{"compound": "Sc3BeN", "space_group": "Pm-3m", "method": "r2SCAN+rVV10", "density [g/cm3]": 3.20, "atomization energy per atom [eV per atom]": 5.18, "DOS at EF [per eV per atom]": 0.353}
{"compound": "MoSi2-type Ti2Pd", "space_group": "I4/mmm", "system": "+1.5% biaxial strain in the (001) plane, other dimensions held", "method": "MEAM (force field)", "remark": "doubtful: it relaxed to a cell whose proportions differ from the given one's by over 8%", "frequency of the lowest Γ-point optical mode (negative values denote imaginary frequencies) [cm-1]": 178.1}
{"compound": "rock salt YS", "system": "-0.8% biaxial strain in the (001) plane", "lab value": "unstrained YS (Fm-3m): volume = 20.65 Å³/atom (diffraction)", "method": "GGA-PBEsol", "volume [Å3/atom]": 20.0}
{"compound": "AgBi2S3Br", "space_group": "P21/m", "system": "+1.2% uniaxial strain along [100]", "method": "GGA-PBEsol", "calculated E_gap [eV]": 0.57}
{"compound": "InPb2Te", "space_group": "R-3m", "system": "wavelength: 532, thickness: 10", "method": "GGA-PBE", "minimum principal-axis plasma energy ħω_p,min [eV]": 6.56, "optical reflectivity at a wavelength of 532 nm [%]": 69, "plasmonic quality factor −ε1/ε2 at 532 nm": 0.86, "CIE L*": 87, "colour coordinate a*": 2, "b* value": -3}
{"compound": "open-framework Si (Si24)", "lab value": "Si (Fd-3m): Young's modulus = 161 GPa (polycrystal, polysilicon); Si (phase not stated): shear modulus = 66.5 GPa (isotropic average)", "method": "r²SCAN", "shear modulus μ [GPa]": 52.3, "tensile modulus [GPa]": 130}
{"compound": "NaMnS2", "space_group": "I-42d", "method": "r²SCAN", "maximum local magnetic moment [μB]": 3.41, "magnetisation μ0M [T]": 0.00, "energy gain of the FM state over the most stable alternative spin configuration [meV per magnetic atom]": -34.2}
{"compound": "Sb2Te3", "space_group": "Cmcm", "lab value": "Sb2Te3 (R-3m): volume = 31.97 Å³/atom (302 K, diffraction)", "method": "r2SCAN+D4", "volume [Å3/atom]": 30.4}